the Tl₂BeF₄(001)/perovskite CaSnO₃(001) heterojunction was studied in r²SCAN+rVV10 with HSE06 band edges, where its valence offset (film less substrate) equals -0.02 eV and its conduction offset (film less substrate) equals 0.84 eV.

Within DFT-r2SCAN, CaGa3 in P63/mmc is found to have a width of hyperbolic range of 0.00 eV and a mean interband ε2 from 800 to 2500 nm of 41.

Within DFT-r2SCAN, CsRbPdF₄ in Pmmm is found to have a volume of 22.7 Å³/atom.

Experimentally, MgMoO4 (C2/m) has a volume of 13.23 Å³/atom (293 K, diffraction). wolframite-type magnesium molybdate was studied in DFT-PBEsol, where its volume equals 10.8 Å³/atom.

Within DFT-r2SCAN, Ca₂CuIrO₆ in C2/m is found to have a Curie Weiss temperature of -140 K.

RbCrF₆ in R3̄ was studied in r²SCAN+U, where its electron density of states mass equals 12 m_e, its effective density of conduction states at 300 K equals 1.1e+21 per cm³, its distance to the next conduction band of its spin equals 0.00 eV, its distance to the conduction bottom of the other spin equals 0.90 eV, its hole mass equals 15 m_e and its hole density of states mass equals 12 m_e.

Within DFT-r2SCAN, Ba₃Rh₄Zn₄ in I4̄3m is found to have a shear modulus of 31.8 GPa, a Young's modulus of 83.1 GPa, a Poisson ratio of 0.31, a density of 7.36 g/cm³, a hydrostatic bulk modulus of 72.0 GPa and a universal anisotropy index of 0.17.

Within r²SCAN with HSE06 band edges, Pm on Ge's site in BeGeP2 in I-42d (remark: 4f levels left out) is found to have a transition level above valence band (+1/0) of 0.16 eV and a transition level below conduction band (+1/0) of 1.46 eV.

Ta2Rh3Zn in P-3m1 was studied in DFT-r2SCAN, where its states at the Fermi level per eV per atom of its element (Ta 5d) equals 0.78, its states at the Fermi level per eV per atom of its element (Rh 4d) equals 0.45 and its states at the Fermi level per eV per atom of its element (Zn 3d) equals 0.005.

Within r²SCAN+rVV10 with HSE06 band edges, Pm-3m PbTiO3(110) on P-3m1 CaI2(0001) is found to have a valence offset (film less substrate) of 0.606 eV and a conduction offset (film less substrate) of -0.966 eV.

Within r²SCAN+U, a (0 1 0) slab of kotoite-type manganese orthoborate (O termination above B, 2 O and 3 Mn, from the bulk band edges) is found to have a surface electron affinity of 3.19 eV.

Within DFT-HSE06, LaIrSiC in P4/nmm is found to have a lowest optical phonon at the zone centre (negative if imaginary) of 82.43 cm⁻¹.